ThAl (Cmcm); DFT (r2SCAN); average volume per atom 27.0 Å^3/atom
beryllium (P63/mmc), at 2.5 GPa; PBE+D3 (remark: without LO-TO splitting); top zone-centre optical mode 745 cm-1
AcICl3 (P21); hybrid DFT (HSE06); theoretical Eg^dir 2.43 eV
wurtzite CdSe (P63mc), +1.5% shear strain between [11-20] and [1-100]; PET-OMat-S (machine-learned potential); lowest q = 0 optical phonon frequency ν_opt (minus sign if imaginary) 36.98 cm-1
MnTiI4 (P-3m1); r²SCAN+U+rVV10; average volume per atom 34.2 Å^3/atom
AgBiTe2 (R-3m); rev-vdW-DF2; heat of formation -0.14 eV atom⁻¹
Fe2AlB2 (Cmmm), transition: Curie; r²SCAN linear response, Monte Carlo; TC from linear-response Jij 564 K [observed: Curie temperature 280 K (from an Arrott plot, on a polycrystal)]
Cd5Ni2O8 (Immm); DFT (r2SCAN); average volume per atom 12.5 Å^3/atom